Simulation summary

Experiment gives Tl6SeI4 (P4/mnc) a = 9.178, c = 9.675 Å (diffraction). We ran HSE06+D3 on thallium selenoiodide (P4/mnc) and found that its unit-cell parameter a is 9.000 angstrom and its cell parameter along the c axis is 9.588 angstrom. We ran r2SCAN+D3(BJ) on ordered NbS0.75Se1.25 (P3m1) (ε_[1-100] = +2.4%, uniaxial) (remark: without LO-TO splitting) and found that its top zone-centre optical mode is 364 cm⁻¹. We ran HSE06 hybrid DFT on MnZn2TeO6 (C2/c) and found that its calculated lowest direct bandgap is 2.02 eV and its bandgap calculated with spin–orbit coupling (SOC) is 1.88 eV. When SnSrK2Se4 (I-42m) is calculated with r2SCAN+rVV10, the electron DOS mass mde is 0.35 m_e, the CB effective density of states at room temperature is 5.3e+18 per cm³, the energy distance from the lowest conduction band to the next is 1.64 eV, the hole mass is 1.3 m_e, the valence-band density-of-states effective mass is 1.7 m_e and the NV (300 K) is 5.4e+19 per cm³. We ran DFT (PBEsol) on ZnSbAs (P3m1) and found that its density of states within about 0.2 eV of the Fermi energy is 0.377 states/eV per atom and its average Fermi velocity is 9.413 10⁵ m/s. We ran r2SCAN+rVV10 on CsRbAgP (P21/m) and found that its VB1–VB2 splitting is 0.38 eV. When MoTaO4 (P2/c) is calculated with r2SCAN meta-GGA, the V/N is 11.7 Å³/atom. We ran r2SCAN+rVV10 on C6H14CuN8O10 (P-1) and found that its shortest N–H bond length is 1.01 angstrom, its shortest C–H bond length is 1.09 angstrom, its shortest O–N bond length is 1.24 angstrom, its shortest C–O bond length is 1.25 angstrom, its shortest C–N bond length is 1.33 angstrom and its shortest Cu–O bond length is 1.95 angstrom.